First-principles data

We ran r2SCAN + spin-orbit coupling on BaAgScSe2S (Cmcm) and found that its thermoelectric power of the undoped crystal at 600 K is 99 μV K⁻¹ and its thermoelectric power of the undoped crystal at 900 K is 37 μV K⁻¹.

When ZnSr2As2 (Ibam) is calculated with r2SCAN+rVV10, the mean force-constant self-term for Sr is 69 N/m, the mean force-constant self-term for Zn is 92 N/m and the mean force-constant self-term for As is 90 N/m.

When LaBN (Cmcm) is calculated with r2SCAN meta-GGA, the (ρλ)_max (worst transport axis) is 43.7 ×10⁻¹⁶ Ω m².

We ran r2SCAN+rVV10 with HSE06 band edges on P-6m2 WC(10-11) on P-3m1 CaCd2As2(0001) (remark: this method failed a lab check: a barrier's change between two metals on one substrate) and found that its n-type barrier height is 0.23 eV and its p-type barrier height is 0.68 eV.

We ran r2SCAN+rVV10 on the Pb6Se5 (10-1) surface (C2/m) and found that its surface ionization potential (IP) is 3.94 eV.

When Pt5Rh4Fe4 (I4/m) is calculated with r2SCAN meta-GGA, the EFG V_zz (Fe) is -2.41 ×10²¹ V/m², the EFG asymmetry parameter η at the Fe site is 0.32, the EFG V_zz (Rh) is -1.84 ×10²¹ V/m² and the EFG asymmetry parameter η at the Rh site is 0.94.

We ran r2SCAN+rVV10 on the 121Sb Mössbauer resonance in Mg2La2Sb3 (C2/m) and found that its mean IS (vs. InSb) is 1.21 mm/s.

We ran r2SCAN+U+rVV10 on SnMnPb2Br8 (P2/m) and found that its EFG V_zz (Pb) is 4.27 ×10²¹ V/m², its EFG asymmetry parameter η at the Pb site is 0.70, its EFG V_zz (Mn) is -0.58 ×10²¹ V/m², its EFG asymmetry parameter η at the Mn site is 0.99, its magnitude of the Mn quadrupole coupling constant is 4.66 MHz and its highest zero-field quadrupole resonance frequency of the Mn nuclei is 1.24 MHz.

When Ga4TeSe3 (P63mc) is calculated with r2SCAN+rVV10, the vib. free energy (50 K) is 28 meV atom⁻¹, the vib. free energy (100 K) is 23 meV atom⁻¹, the vib. free energy (200 K) is 0.0 meV atom⁻¹, the vib. free energy (298 K) is -33 meV atom⁻¹, the vib. free energy (600 K) is -178 meV atom⁻¹ and the vib. free energy (1000 K) is -430 meV atom⁻¹.

We ran r2SCAN meta-GGA on L12 NiPt3 (Pm-3m) (remark: metallic, and in good metals electrons carry most of the heat) and found that its bulk/shear modulus ratio is 2.67, its longitudinal wave velocity is 4.51 km s⁻¹, its shear sound velocity is 2.26 km s⁻¹, its average sound speed v_avg is 2.53 km s⁻¹, its T_D is 311 K and its amorphous limit of the lattice thermal conductivity is 0.85 W m-1 K-1.

When InAu5La (I-4m2) is calculated with r2SCAN meta-GGA, the (ρλ)_max (worst transport axis) is 15.7 ×10⁻¹⁶ Ω m².

We ran r2SCAN meta-GGA on strontium hexafluorosilicate (R-3) and found that its E_form is -3.78 eV atom⁻¹.

We ran DFT (PBEsol) on BiHfMg (P4/nmm) and found that its electronic DOS in a window of about ±0.2 eV centered on the Fermi energy is 0.308 states/eV per atom, its isotropic shear modulus μ (Hill approximation) is 35.67 GPa, its Young's modulus E in the Hill approximation is 91.54 GPa, its elastic tensor component C11 is 114.0 GPa, its elastic tensor component C12 is 58.10 GPa and its elastic tensor component C13 is 37.66 GPa.

Experiment gives ZnSiAs2 (I-42d) a band gap of 1.7 eV. We ran G0W0 with spin-orbit coupling on zinc silicon arsenide (I212121) and found that its computed band gap is 1.72 eV.

When VY11B18O3 (P3m1) is calculated with r2SCAN meta-GGA, the volume is 12.0 Å3/atom.

When C14H14CdN4O4 (Iba2) is calculated with r2SCAN+rVV10, the mean Bader atomic volume of cadmium is 15.6 Å³, the mean Bader atomic volume of carbon is 9.9 Å³, the mean Bader atomic volume of oxygen is 14.5 Å³, the mean Bader atomic volume of nitrogen is 15.4 Å³ and the mean Bader atomic volume of hydrogen is 5.2 Å³.

When Zn2GeSiN4 (I-42m) (-3% axial strain along [001] at fixed cross-section) is calculated with optB86b-vdW, the computed band gap is 1.97 eV.

When SrYbAl3O7 (Cmm2) is calculated with r2SCAN meta-GGA, the volume is 12.8 Å3/atom.

We ran r2SCAN meta-GGA on MnPr2BaS5 (I4/mcm) (calculated at 300 K) and found that its upper cut-off frequency enclosing 50% of the integrated spectral thermal conductivity κ(ω) for 100 nm grains is 48 cm⁻¹ and its upper cut-off frequency enclosing 90% of the integrated spectral thermal conductivity κ(ω) for 100 nm grains is 161 cm⁻¹.

We ran r2SCAN meta-GGA on NZP-type RbTi2P3O12 and found that its maximum phonon frequency is 1222 cm⁻¹, its average phonon frequency ⟨ω⟩ is 482 cm⁻¹, its Debye characteristic temperature from the first moment of the phonon spectrum is 925 K, its largest frequency gap in the phonon band structure is 308 cm⁻¹, its energy of zero-point lattice vibrations is 89.6 meV atom⁻¹ and its heat capacity per unit mass at constant volume and 298 K is 0.634 J g⁻¹ K⁻¹.

When the Ru2MgO6 (110) surface (P42/mnm) (2 O termination above O, from the bulk band edges) is calculated with HSE06 hybrid DFT, the surface electron affinity χ is 6.51 eV.

When TbKP4O12 (P21) is calculated with r2SCAN meta-GGA, the static dielectric constant is 6.7.

When C14H20CoCuN4O12 (P-1) is calculated with r2SCAN+rVV10, the E_form is -0.54 eV atom⁻¹.

When In substituting for Mo (site 4 of 4) in Mo4S7Te (P3m1) (1 in 12) is calculated with r2SCAN+D3(BJ), the energy of substitution is 3.74 eV.